compound & space group & system & method & result & lab value \\
\hline
Zr4CuZn & P4/mmm & - & r²SCAN & stiffness matrix element C11 167 GPa; stiffness matrix element C12 68.8 GPa; stiffness matrix element C13 92.9 GPa; stiffness matrix element C33 133 GPa; stiffness matrix element C44 66.5 GPa; stiffness matrix element C66 33.6 GPa & - \\
Mn3VTe8 & R-3m & - & r2SCAN+rVV10 & shear elastic modulus 13.8 GPa; Young's modulus (Y) 36.1 GPa; lateral contraction ratio ν 0.31; density 6.36 g/cm³; inverse volume compressibility 30.9 GPa; Ranganathan–Ostoja-Starzewski anisotropy index 1.3 & - \\
MgAl4B2O10 & P2_1/c & - & HSE & calculated band gap 8.06 eV & - \\
La6Ag3Zn & P2_1/m & - & r²SCAN & La 5d PDOS at EF (states/eV/La atom) 1.15; La 4f PDOS at EF (states/eV/La atom) 0.13; Ag 4d PDOS at EF (states/eV/Ag atom) 0.060; Zn 3d PDOS at EF (states/eV/Zn atom) 0.016 & - \\
MgVTeO6 & P-31c & - & HSE & calculated band gap 2.71 eV & - \\
AuGaSe2 & C2 & - & r2SCAN+rVV10 & energy above the ground-state hull 136 meV/atom; cohesive energy of the solid 3.38 eV/atom; density 6.97 g/cm³; formation enthalpy with spin-orbit coupling -0.307 eV/atom & - \\
AgTa2S4 & P3m1 & - & r2SCAN+rVV10 & bulk modulus 69 GPa & - \\
strontium pyroniobate & Cmcm & - & GW (G0W0 from r2SCAN) & calculated smallest valence-to-conduction band separation at the same k-point 4.22 eV; QP weight at the VBM 0.75; CBM quasiparticle weight Z 0.79; calculated band-gap energy (incl. SOC) 4.20 eV; calculated minimum vertical band gap in the presence of SOC 4.22 eV & Sr2Nb2O7 (layered perovskite, Cmc21): band gap 3.9 eV, band gap 3.87 eV (powder, UV-vis diffuse reflectance spectroscopy) \\
SrCaMgAs2 & Cmc2_1 & holes & r2SCAN with spin–orbit coupling & (S²σ/τ)_max at T = 300 K 3.3 ×10¹⁰ W/(m K² s); (S²σ/τ)_max at T = 600 K 9.9 ×10¹⁰ W/(m K² s); (S²σ/τ)_max at T = 900 K 20 ×10¹⁰ W/(m K² s) & - \\
La3SnTe2 & P-3m1 & - & r²SCAN & density 6.22 g/cm³; signed distance to the hull of all other phases (positive above) 41 meV/atom; cohesive energy of the solid 4.83 eV/atom; DOS at EF 0.41 per eV per atom & - \\
SrMgCdBr6 & P-31c & - & r2SCAN+rVV10 shifted to the HSE06 gap & n(E ⊥ c) at 589 nm 1.89; index of refraction along c at a wavelength of 589 nm 1.88 & - \\
Ti4Co5Zn & P4/mmm & - & r²SCAN & largest on-site spin moment (sphere-integrated) 1.44 μB & - \\
RbTlRhF6 & P312 & - & r2SCAN with spin–orbit coupling & magnetocrystalline anisotropy constant -0.66 MJ/m³; magnetocrystalline anisotropy energy -0.74 meV per magnetic atom & - \\
C13H11ClO3S & P-1 & - & r2SCAN+rVV10 & dNN(C–H) 1.08 angstrom; C–C nearest-neighbor distance 1.38 angstrom; dNN(C–O) 1.39 angstrom; dNN(O–S) 1.43 angstrom; dNN(C–Cl) 1.73 angstrom & - \\
RuCuGaAl & F-43m & - & MACE-MPA-0 (machine-learned potential) & lowest zone-centre optic mode frequency (negative when imaginary) 135.0 1/cm & - \\
RbTlV2Cl8 & R-3 & - & r2SCAN+U+rVV10 & dNN(V–Cl) 2.23 angstrom; dNN(Tl–Cl) 3.22 angstrom; dNN(Rb–Cl) 3.41 angstrom & - \\